DFT results

## Mg₆AuGa₂ (P6̄2m)
r²SCAN results
atomic volume: 19.6 Å3/atom

## LiAsSe2 (Cc)
r2SCAN+rVV10 results
calculated Kane parameter Ep for the transition across the lowest direct bandgap: 1.20 eV
calculated absorption onset relative to the band gap: 0.15 eV

## Na₂O (Fm3̄m), at 10 GPa
GGA-PBEsol results
unit cell dimension a: 5.273 Å
crystallographic density Dx: 2.808 g/cm3
average nearest-neighbor distance: 2.283 Å
distance from sodium to the closest atom in its first coordination shell: 2.283 Å
maximum first-shell bond length around sodium: 2.283 Å
volumetric strain: -13.78 %
experiment: Na2O (Fm-3m) at ambient pressure: density 2.39 g/cm³ (298 K); Na2O (fluorite, Fm-3m) at ambient pressure: a = 5.55 Å (X-ray diffraction)

## PbSnO2 (Pmma), sheet, 2 layers
rev-vdW-DF2 results
cleavage energy: 0.34 J/m^2

## AlPO₄ (Fddd)
HSE results
calculated bandgap energy: 7.42 eV
experiment: AlPO4 (phase not stated): optical gap 8.1 eV

## ScBe2C2 (P-3m1)
r²SCAN results
crystallographic density Dx: 3.16 g/cm3
electronic DOS g(EF): 0.319 per eV per atom

## LiPO₃ (Aem2)
HSE results
calculated bandgap energy: 7.45 eV

## K₃NbSe₄ (Cmc2₁)
GGA-PBE results
crystallographic density Dx: 3.20 g/cm3
E_hull (compound itself excluded from the hull): 17 meV atom⁻¹
cohesion energy: 3.63 eV/atom

## palmierite-type Ba₃(PO₄)₂
r²SCAN results
crystallographic density Dx: 5.22 g/cm3
E_hull (compound itself excluded from the hull): -143 meV atom⁻¹
cohesion energy: 5.87 eV/atom
experiment: density 5.25 g/cm³

## NiPd₂Bi₂ (P6̄m2)
r²SCAN results
bulk elastic modulus: 112 GPa

## Ba2ScVO6 (R-3m)
HSE results
calculated bandgap energy: 2.76 eV

## TlPt2S3 (P-3m1)
r2SCAN, of the electrons alone, at long wavelengths results
birefringence magnitude: 0.138
refractive index: 3.814

## L12 ScGa3 (Pm-3m)
r²SCAN results
atomic volume: 16.9 Å3/atom
experiment: volume 17.17 Å³/atom (diffraction)

## zinc-blende BeSe, +1.5% uniaxial deformation along [111]
PET-OMAD-S+D3(BJ) (machine-learned potential) results
direction-averaged lattice contribution to the thermal conductivity at 300 K: 115.6 W m-1 K-1
in-plane (⊥ c) lattice thermal conductivity at 300 K: 115.2 W m-1 K-1
lattice thermal conductivity κL along c at 300 K: 116.4 W m-1 K-1
orientation-averaged phonon thermal conductivity at 300 K for isotopically pure material: 253.2 W m-1 K-1

## TaWTi₂ (F4̄3m)
GGA-PBEsol results
lowest q = 0 optical phonon frequency ν_opt (minus sign if imaginary): 114.9 1/cm

## Ni₃Hf₂S₂ (R3̄m)
GGA-PBEsol results
lowest q = 0 optical phonon frequency ν_opt (minus sign if imaginary): -56.00 1/cm